First-principles data

PtNiVTa (Pmmm)
functional: r2SCAN
optical reflectivity R at 450 nm: 52 %
optical reflectivity R at 550 nm: 60 %
optical reflectivity R at 633 nm: 64 %
optical reflectivity R at 650 nm: 64 %

CdCa3F8 (Pm-3m)
functional: r2SCAN
hull distance: 2 meV per atom
cohesive energy E_c: 5.00 eV/atom
ρ: 4.00 g/cc

InScAg2O4 (P-3m1)
functional: r²SCAN shifted to the HSE06 gap
n_∞: 2.17
ε_inf: 4.72
589 nm refractive index: 2.26
long-wavelength Δn: 0.082
birefringence at 589 nm: 0.106
optical absorption edge at 1 μm⁻¹ (direct transitions only): 3.93 eV

Ir2RhFe2Y2B4 (Fmmm)
functional: r2SCAN
nearest-neighbour Ir–B distance: 2.11 angstrom
nearest-neighbour Fe–B distance: 2.14 angstrom
nearest-neighbour Rh–B distance: 2.14 angstrom
nearest-neighbour Y–B distance: 3.04 angstrom

AlPtY4 (F-43m)
functional: r2SCAN
unscreened Drude plasma energy: 1.64 eV
lowest bulk plasmon energy: 12.82 eV
total solar absorptance of an opaque surface: 43 %
T_lum (film thickness 10 nm): 23 %
interband ε_2 averaged over 800–2500 nm: 34

CrBa2N3 (P-1)
functional: r²SCAN shifted to the HSE06 gap
calculated blueshift of the absorption onset from the bandgap: 0.11 eV
optical absorption edge at 10 μm⁻¹ (direct transitions only): 2.16 eV
absorption coefficient at 589 nm from direct transitions: 7.6 per μm
theoretical maximum power conversion efficiency of a 0.5 μm thick solar cell from direct absorption: 25.7 %

IrNiBaAs2 (I-4m2)
functional: r2SCAN
remark: metallic, and in good metals electrons carry most of the heat
Pugh's ductility index (B/G): 2.20
v_l: 3.84 km s⁻¹
transverse elastic wave velocity v_t: 2.04 km s⁻¹
average sound speed v_avg: 2.28 km s⁻¹
Debye temp.: 247 K
minimum lattice thermal conductivity: 0.58 W/(m·K)

CaSr3S4 (Cmmm)
functional: r²SCAN+rVV10 and r²SCAN
frequency of the strongest IR mode: 191 cm⁻¹
IR intensity of the most intense mode: 697 km/mol
combined IR intensity of all vibrational modes: 2975 km/mol
highest polar LO phonon frequency: 310 cm⁻¹

TaC2H6TeCl5 (Cmc21)
functional: r²SCAN+rVV10
ρ: 3.30 g/cc

C12H19NNiSi (P-1)
functional: r²SCAN+rVV10
elastic constant C44: 5.9 GPa
elastic constant C55: 7.9 GPa
elastic constant C66: 8.2 GPa
elastic constant C14: -1.6 GPa
elastic constant C15: 1.4 GPa
elastic constant C16: -2.2 GPa

Al2BiSb (I-42d), at 600 K
functional: r²SCAN+rVV10
frequency ω at which the normalized cumulative κ_L reaches 50%: 35 cm⁻¹
frequency ω at which the normalized cumulative κ_L reaches 90%: 82 cm⁻¹

CaLiCs2Cl5 (Cmc21)
functional: HSE06
calculated energy gap: 6.45 eV

LaBiO3 (Pnma), electrons
functional: HSE06 with spin–orbit coupling
max. power factor/τ (T = 300 K): 21 ×10¹⁰ W/(m K² s)
max. power factor/τ (T = 600 K): 35 ×10¹⁰ W/(m K² s)
max. power factor/τ (T = 900 K): 40 ×10¹⁰ W/(m K² s)

Ag2CdBi (Pmm2)
functional: r²SCAN+rVV10, from the Fermi surface
mean free-carrier plasma frequency ω_pl: 6.04 eV

SnSr2SbAs (P21/m), at 300 K
functional: r²SCAN+rVV10
phononic part of the thermal conductivity: 1.8 W/(m·K)
k_L (no isotope scattering): 1.8 W/(m·K)
lattice thermal conductivity at a crystallite size of 100 nm: 1.3 W/(m·K)
thermal diffusivity α (lattice only): 1.6 mm²/s
C_V per unit volume: 1.18 MJ/(m³ K)
mode-heat-capacity-weighted average anharmonic linewidth as a percentage of frequency: 1.9

CaTlRb2Cl5 (P4/mmm)
functional: r²SCAN+rVV10
valence-band separation E_v1 − E_v2: 0.54 eV

stannite-type MnCu2GeSe4
functional: r2SCAN
magnetization M: 0.00 Bohr magnetons per atom

C15H8ClNO2 (P-1)
functional: r²SCAN+rVV10
average net Bader charge per C atom: 0.22 e
average net Bader charge per H atom: 0.08 e
average net Bader charge per O atom: -1.19 e
average net Bader charge per N atom: -1.34 e
average net Bader charge per Cl atom: -0.26 e

zincblende SiGe, silicon-site phosphorus neighboring a silicon vacancy defect, an ordered alloy
functional: HSE06
remark: P_Si–v_Si(+1) can rearrange into a lower defect; P_Si–v_Si can rearrange into a lower defect; another spin is within 0.1 eV
total magnetisation (charge state +1): 0 μB

Zn2AgCu2 (P4/mbm)
functional: r2SCAN
bandwidth of hyperbolic dispersion: 0.00 eV
interband ε_2 averaged over 800–2500 nm: 33

MoW3S8 (Imm2)
functional: rev-vdW-DF2
harmonic average of the effective mass of holes over crystal directions: 0.717 m0

Y2Ti2O5Se2 (I4/mmm)
functional: HSE06 with spin–orbit coupling
Seebeck coefficient at zero doping and 600 K with 1/τ(E) ∝ DOS(E): 419 uV/K
Seebeck coefficient at zero doping and 900 K with 1/τ(E) ∝ DOS(E): 124 uV/K

ZnErRbTe3 (Cmcm)
functional: r²SCAN+rVV10
valence-band separation E_v1 − E_v2: 0.11 eV

Ag5IrCa6 (Cmmm)
functional: r2SCAN
average net Bader charge per Ca atom: 1.33 e
average net Bader charge per Ir atom: -2.13 e
average net Bader charge per Ag atom: -1.16 e

Fe4Ti3Si (Im-3m)
functional: r2SCAN
bulk elastic modulus: 224 GPa

MoCrO4Cl (C2/m)
functional: r²SCAN+U
maximum spin moment within an atomic sphere: 2.40 μB

HfMg2As (Pm)
functional: PET-MAD, harmonic, on a structure that the potential relaxed and DFT didn't
MLIP-predicted lowest ω_opt(Γ) (< 0 if imaginary): 8 cm⁻¹
highest Γ-point phonon frequency without LO-TO splitting (machine-learning potential): 290 cm⁻¹
MLIP-predicted frequency of the softest cell-doubling mode (negative for an unstable mode): -64 cm⁻¹
wavenumber of the largest imaginary mode from a machine-learned force field (written as negative, 0 if absent): -64 cm⁻¹
highest phonon frequency from a machine-learned interatomic potential: 290 cm⁻¹

Pt7Ba2O18 (P-1)
functional: r2SCAN
E_form: -1.02 eV/atom

corundum-type indium sesquioxide (R-3c)
functional: MACE-MPA-0 (machine-learned potential)
cell volume per atom: 13.2 Å³/atom
lab value: volume = 12.61 Å³/atom (diffraction)

TlSr3 (P4/mmm), on the lattice of Sr3Al
functional: LDA
elastic tensor component C44: 17.87 GPa
Voigt-Reuss-Hill Poisson ratio ν_VRH: 0.312
longitudinal sound velocity v_l (polycrystalline): 2.929 km s⁻¹
isotropic aggregate V_S: 1.531 km s⁻¹
θ_D from the mean sound velocity: 152.4 K

Fe13Ge3 (Pm-3m), at 600 K
functional: r2SCAN
frequency ω at which the normalized cumulative κ_L reaches 50%: 89 cm⁻¹
frequency ω at which the normalized cumulative κ_L reaches 90%: 231 cm⁻¹

Ti2Fe4O9 (Cc)
functional: r²SCAN+U
calculated energy gap: 1.06 eV